Calculated properties

We ran r²SCAN on Ta₄ZnGe (space group P4/mcc, no. 124) and found that its CIELAB lightness is 78, its redness (a*) is -1, its CIELAB yellow-blue coordinate b* is 2 and its CIELAB chroma is 3.
When YCoSn (space group Pnma, no. 62) is calculated with r²SCAN, the elongation ratio of the Wulff shape is 1.17, the equilibrium crystal shape (ECS) flatness is 1.07, the fraction of the Wulff shape covered by the predominant {hkl} family is 37 %, the weighted surface energy of the Wulff shape is 1.193 J/m², the nanoparticle formation energy (size 5 nm) is -0.299 eV atom⁻¹ and the sphericity (Wulff construction) is 0.93.
When Na₄LiCuF₈ (space group Cmmm, no. 65) is calculated with r²SCAN, the V/N is 13.1 Å3/atom.
When electrons in Ba2Ca(PO4)2 (space group C2/m) is calculated with HSE06 + SOC, the maximum S²σ/τ at room temperature is 3.4 ×10¹⁰ W/(m K² s), the maximum S²σ/τ at 600 K is 9.1 ×10¹⁰ W/(m K² s) and the maximum S²σ/τ at 900 K is 16 ×10¹⁰ W/(m K² s).
When InGaAlSb₃ (space group C222₁, no. 20) is calculated with optB88-vdW, the calculated energy gap is 0.17 eV.
When MgBeS₂ (space group I-42d, no. 122) is calculated with r²SCAN, the E(VB) − E(VB−1) is 0.01 eV.
When HoReB₄ (space group Pbam, no. 55) is calculated with r²SCAN, the per-atom electron population of the occupied Ho(5d) states is 2.1, the Ho 5d-band center vs. E_F (occupied states) is -4.42 eV, the per-atom electron population of the occupied Re(5d) states is 5.7, the Re 5d-band center vs. E_F (occupied states) is -3.74 eV, the per-atom electron population of the occupied B(2p) states is 2.5 and the B 2p-band center vs. E_F (occupied states) is -5.12 eV.
When Tl3MgCd2F9 (space group P-3m1) is calculated with r²SCAN, the calculated energy gap is 4.50 eV.
When BaCa₃Zn₂ (space group P4mm, no. 99) is calculated with PET-OMAD-S (machine-learned potential), the V/N is 31.6 Å3/atom.
We ran r²SCAN on GeAs₂O₇ (space group P-1, no. 2) (temp. 600 K) and found that its lattice thermal conductivity κ_L of an individual 100 nm crystallite along the a axis is 3.7 W/m·K, its lattice thermal conductivity κ_L of an individual 100 nm crystallite along the b axis is 2.6 W/m·K and its grain-interior phonon thermal conductivity parallel to c at 100 nm grain size is 2.3 W/m·K.
We ran HSE on CuAu-I ordered InGaAs₂ ([001] axis strained by +3%, remaining dimensions unchanged) and found that its calculated lowest direct bandgap is 0.411 eV, its energy difference ΔE with respect to the unstrained lattice is 6.848 meV per atom and its uniaxial stress (tension positive) is 2.917 GPa. Measurements on unstrained Ga0.5In0.5As (alloy, F-43m) find a band gap of 0.81 eV.
We ran PET-MAD-S 1.6 (machine-learned potential) on NaAsS₂ (space group C2/c, no. 15) and found that its frequency of the lowest Γ-point optical mode (negative values denote imaginary frequencies) is 30.42 cm^-1.
We ran r²SCAN on Y₆Ag₅Au (space group Cmmm, no. 65) and found that its mean Y Bader volume is 16.9 Å³, its mean Ag Bader volume is 29.8 Å³ and its mean Au Bader volume is 33.2 Å³.
When Sc₃CuIn₂ (space group P4/mmm, no. 123) is calculated with r²SCAN, the scandium 3d density of states at the Fermi energy per eV per scandium atom is 0.81, the copper 3d density of states at the Fermi energy per eV per copper atom is 0.12, the indium 5s density of states at the Fermi energy per eV per indium atom is 0.022 and the indium 5p density of states at the Fermi energy per eV per indium atom is 0.20.
We ran PBEsol ΔSCF, scaled to measurement on NaLaP2S6 (space group P-31c) and found that its est. first 4f-to-5d transition energy of Ce(III) in absorption is 2.87 eV.
When Li2PtH6 (space group Fm-3m) is calculated with r²SCAN, the elastic constant C11 is 63.1 GPa, the elastic constant C12 is 18.2 GPa and the elastic constant C44 is 27.6 GPa.
When TiOCl3 (space group P21) is calculated with r2SCAN+rVV10 shifted to the HSE06 gap, the absorption threshold for vertical transitions at α = 1 μm⁻¹ is 3.99 eV, the calculated onset energy in excess of the band gap E_g is 0.27 eV, the absorption threshold for vertical transitions at α = 10 μm⁻¹ is 4.34 eV, the α_dir(589 nm) is 0.00 per μm and the η_max of an ideal 0.5 μm thick solar cell (direct transitions only) is 0.2 %.
When YGa₂Ge₂ (space group I4/mmm, no. 139) is calculated with PET-OMAD-S (machine-learned potential) (remark: doubtful: the cell is unstable against strain in DFT), the C11 is 78.10 GPa, the C12 is 73.67 GPa, the C13 is 55.31 GPa, the C33 is 130.0 GPa and the C44 is 5.40 GPa.
When TiMnP (space group P-62m, no. 189) is calculated with r²SCAN, the unscreened Drude plasma frequency ħω_p is 2.27 eV, the lowest plasmon energy ħω_pl is 20.99 eV, the solar-weighted absorptance of an optically thick sample is 44 %, the visible light transmittance of a 10 nm film is 22 % and the average imaginary part of the interband relative permittivity (800–2500 nm) is 38.
We ran r²SCAN on Sc₅Re₂C₇ (space group Cmmm, no. 65) and found that its elastic constant C44 is 135 GPa, its elastic constant C55 is 77.8 GPa and its elastic constant C66 is 97.0 GPa.
When SrZnGe (space group P-6m2, no. 187) is calculated with r²SCAN, the ε_2 at 3 eV excluding the intraband (Drude) term is 8.8 and the ε_2 at 5 eV excluding the intraband (Drude) term is 5.9.
When Sn₇SiC₄ (space group P3m1, no. 156) is calculated with SCAN, the DOS near E_F (about ±0.4 eV) is 0.275 states/eV per atom.
When LiAgVF₆ (space group P312, no. 149) (fixed NaLiVF₆ cell) is calculated with GGA-PBEsol, the net spin moment is 0.11 Bohr magnetons per atom.
When CsAgFe₂I₈ (space group P-3, no. 147) is calculated with HSE, the calculated lowest direct bandgap is 1.95 eV and the calculated E_g^SOC is 1.81 eV.